Calculated properties

Measurements on AgMo3O6(PO4)2 (P21/m) find a volume of 12.81 Å³/atom (diffraction). At the r²SCAN+U level, AgMo3O6(PO4)2 (P21/m) shows a volume of 12.8 Å³/atom. According to r²SCAN, LaCo2SnSb (P4/nmm) has a mean Bader basin volume (La) of 21.8 Å³, a mean Bader basin volume (Co) of 15.8 Å³, a mean Bader basin volume (Sn) of 22.0 Å³ and a mean Bader basin volume (Sb) of 24.6 Å³. According to r²SCAN, Au2CuAl (C2/m) has a plasma frequency of 7.75 eV, a rms Fermi velocity of 11.6 ×10⁵ m/s, a resistivity times mean free path of 9.87 ×10⁻¹⁶ Ω m², a lowest plasma frequency of 7.13 eV, a highest plasma frequency of 8.25 eV and a resistivity times mean free path along best axis of 8.78 ×10⁻¹⁶ Ω m². According to r²SCAN+U, CrVO3 (R-3) has a mean Bader charge (Cr) of 1.86 e, a mean Bader charge (V) of 1.95 e and a mean Bader charge (O) of -1.27 e. According to HSE, Rb2NiRhF6 (I4/mmm) has a sizes of the largest moments within atomic spheres (Ni) of 1.74 μB and a sizes of the largest moments within atomic spheres (Rh) of 0.70 μB. At the r²SCAN shifted to the HSE06 gap level, Ca2Zn(PO4)2·2H2O (P-1) shows a refractive index at long wavelengths of 1.66, an electronic permittivity of 2.76, a refractive index at 589 nm of 1.67, a birefringence at long wavelengths of 0.028, a birefringence at 589 nm of 0.029 and a Abbe number of 78. According to r²SCAN+rVV10, Cs3Pb2I5Br2 (I4/mmm) has a mean Bader charge (Cs) of 0.87 e, a mean Bader charge (Pb) of 1.03 e, a mean Bader charge (I) of -0.64 e and a mean Bader charge (Br) of -0.74 e. At the r²SCAN level, Ca2RhPd3Ge4 (P-4m2) shows a formation energy of -0.72 eV/atom. At the r²SCAN level, Na2HgTe2 (I4/mmm) shows a mean electron effective mass of 0.28 m_e. At the HSE level, Ga3Al5As8 (R3m) shows a calculated band gap of 1.89 eV. At the r²SCAN+rVV10 level, La4SnTe2S (Imma) shows a field gradient Vzz (Sn) of -1.43 ×10²¹ V/m², a field gradient's asymmetry (Sn) of 0.47, a field gradient Vzz (S) of -0.72 ×10²¹ V/m², a field gradient's asymmetry (S) of 0.92, a quadrupole coupling size (S) of 1.21 MHz and a highest NQR line (S) of 0.687 MHz. According to r²SCAN+rVV10, ThI2Cl2 (C2/m) has a gap slope with pressure of -63.5 meV/GPa, a calculated gap slope with log volume of 0.86 eV, a calculated least direct gap slope with log volume of -0.17 eV and a hydrostatic bulk modulus of 13.6 GPa. At the r²SCAN level, V4Mo3Mn (P4/mmm) shows a shear modulus of 77.7 GPa, a Young's modulus of 203 GPa, a Poisson ratio of 0.31, a density of 8.05 g/cm³, a hydrostatic bulk modulus of 178 GPa and a universal anisotropy index of 0.66. At the r²SCAN level, CrUSe3 (Pnma) (at 600 K) shows a median free path (heat carriers) of 6.8 nm, a median speed (heat carriers) of 1.7 km/s and a median lifetime (heat carriers) of 3.5 ps. According to PBEsol+DMFT, Hf4NbS8Te2 (P3m1) has a largest lasting moment of a d shell in the paramagnet of 0.294 μB, a largest instantaneous moment of a d shell of 1.753 μB and a mass enhancement of the quasiparticles of 1.153. At the r²SCAN+rVV10 with HSE06 band edges level, a tetragonal Mo5Si3 (110) contact on sillenite Bi12GeO20 (100) (remark: this method failed a lab check: a barrier's change between two metals on one substrate) shows a hole barrier of 2.46 eV. At the r²SCAN+rVV10 level, the B2 YAg (111)/rhombohedral SmSI (0001) interface shows a shortest distance across of 3.12 Å and an interface dipole of -0.98 eV. According to r²SCAN+rVV10, C18H22MgO14 (P-1) has a hole mass (at 4° from a) of 2.7 m_e and a hole mass (at 4° from the normal to the ac plane) of 10 m_e. At the HSE level, NpTeI (Pmmn) shows a calculated least direct gap of 1.88 eV. According to GGA-PBEsol, Ga3AlP2N2 (Pm) has a bulk modulus of 122 GPa. According to r²SCAN, tetragonal Ta5Si3 has a reflectance (450 nm) of 46 %, a reflectance (550 nm) of 51 %, a reflectance (633 nm) of 53 % and a reflectance (650 nm) of 53 %. At the r²SCAN+rVV10 shifted to the HSE06 gap level, MnSn4Se5 (I4) shows a refractive index at 589 nm (across c) of 5.48 and a refractive index at 589 nm (along c) of 5.43. At the r²SCAN level, Ta3InB2 (P63/mmc) shows an electrons per atom (filled shells, B 2p) of 2.6 and a band centre from the Fermi level (filled shells, B 2p) of -3.27 eV. At the r²SCAN level, MgZr(BO3)2 (R-3) shows a shear modulus of 82 GPa and a Young's modulus of 209 GPa. At the r²SCAN+rVV10 level, Na6Br5Cl (C2/m) shows a distance to the next valence band of 0.00 eV. According to r²SCAN, LaFe2B6 (Immm) has a mean Bader charge (La) of 1.51 e, a mean Bader charge (Fe) of 0.56 e and a mean Bader charge (B) of -0.44 e. At the r²SCAN+rVV10 level, glassy hafnium aluminum silicon oxide (Al/(Hf+Al+Si) = 0.34, Si/(Hf+Al+Si) = 0.27) (remark: a learned potential made the glass) shows a density of 5.569 g/cm³, a Young's modulus of 125.406 GPa, a mean coordination of the cations of 5.127, a mean bond length of 1.916 Å and a formation energy of -3.327 eV/atom. At the r²SCAN+U level, the neutral point defect V_La in La2Ni2O5 (C2/c) (La-rich) shows a change of net moment of 1 μB. At the r²SCAN level, Sr2YAu4Ga3 (P-4m2) shows a formation energy of -0.68 eV/atom. At the r²SCAN level, Mg6ZrTe8 (Fm-3m) shows a mean electron effective mass of 0.23 m_e. At the r²SCAN level, NiPdTe2 (P-1) shows a formation energy of -0.19 eV/atom. At the r²SCAN level, BaGeO2S (Cmcm) shows an electrons per atom (filled shells, Ba 5p) of 5.9, a band centre from the valence band top (filled shells, Ba 5p) of -11.39 eV, an electrons per atom (filled shells, Ge 4s) of 0.7, a band centre from the valence band top (filled shells, Ge 4s) of -7.91 eV, an electrons per atom (filled shells, Ge 4p) of 1.1 and a band centre from the valence band top (filled shells, Ge 4p) of -4.30 eV.